[r2SCAN meta-GGA] RhHf (Pm-3m, #221): energy above hull = 71 meV/atom, cohesive energy = 6.78 eV/atom, states at Fermi level = 0.86 per eV per atom, unenhanced Sommerfeld coefficient = 4.08 mJ/(mol K²), density = 13.56 g/cm³, formation energy with spin-orbit coupling = -0.882 eV/atom; vs measured: formation enthalpy -191.6 kJ/mol (experimental value quoted from Topor and Kleppa); RhHf (phase not stated): Sommerfeld coefficient 2.5 mJ/(mol K²) (annealed 2 h at 1300 C, low-temperature specific heat)
[r2SCAN meta-GGA] LiMg2Rh (Fm-3m): energy above hull = 0.0 meV/atom, cohesive energy = 2.97 eV/atom, states at Fermi level = 0.33 per eV per atom, unenhanced Sommerfeld coefficient = 3.08 mJ/(mol K²), density = 4.13 g/cm³
[PET-MAD, harmonic, at constant volume, on a structure that the potential relaxed and DFT didn't] Ba2Al2Te5 (Pbca): harmonic heat capacity at 298 K by a learned potential = 214.2 J/(mol K)
[r2SCAN meta-GGA] Gd5In3O (I4/mcm): isochoric heat capacity (50 K) = 116.1 J/(mol K), isochoric heat capacity (100 K) = 174.6 J/(mol K), isochoric heat capacity (200 K) = 206.1 J/(mol K), isochoric heat capacity (298 K) = 215.1 J/(mol K), isochoric heat capacity (600 K) = 222.3 J/(mol K), isochoric heat capacity (1000 K) = 223.2 J/(mol K)
[a learned potential, harmonic, at constant volume, without any electrons' part, on a structure that the potential relaxed and DFT didn't] VO (Pmmn): harmonic heat capacity at 298 K by a learned potential = 40.0 J/(mol K); vs measured: VO (Fm-3m): heat capacity 45.4 J/(mol K) (298 K)
[r2SCAN meta-GGA] non-crystalline Ti0.4Al0.35C0.25 (remark: a learned potential made the glass): states at Fermi level = 0.50 per eV per atom, bare Sommerfeld coefficient = 1.4 ×10⁻⁴ k_B/K per atom
[r2SCAN meta-GGA] non-crystalline Fe0.55Co0.34Ta0.11 (remark: a learned potential made the glass; some cells are partly ordered): vibrational entropy at 300 K = 3.68 k_B per atom, zero-point energy = 35.4 meV/atom
[PBEsol+DMFT] NiMoP (P-62m, #189): electronic heat capacity coefficient γ = 7.107 mJ/(mol K²)
[r2SCAN meta-GGA] Co3Ni4Pt4 (Immm): energy above hull = 25 meV/atom, cohesive energy = 5.15 eV/atom, states at Fermi level = 0.92 per eV per atom, unenhanced Sommerfeld coefficient = 23.8 mJ/(mol K²), density = 14.33 g/cm³, formation energy with spin-orbit coupling = -0.094 eV/atom
[r2SCAN+rVV10] NiSr3Ba (I4mm, #107): energy above hull = 55 meV/atom, cohesive energy = 2.56 eV/atom, states at Fermi level = 0.65 per eV per atom, unenhanced Sommerfeld coefficient = 7.65 mJ/(mol K²), density = 3.38 g/cm³
[r2SCAN meta-GGA] non-crystalline Ni-W (30 at.% W, balance Ni) (remark: a learned potential made the glass; some cells are partly ordered): states at Fermi level = 0.87 per eV per atom, bare Sommerfeld coefficient = 2.5 ×10⁻⁴ k_B/K per atom
[r2SCAN meta-GGA] Zn3BaK2F12 (R-3m, #166): energy above hull = 32 meV/atom, cohesive energy = 3.74 eV/atom, states at Fermi level = 0.20 per eV per atom, unenhanced Sommerfeld coefficient = 8.6 mJ/(mol K²), density = 3.91 g/cm³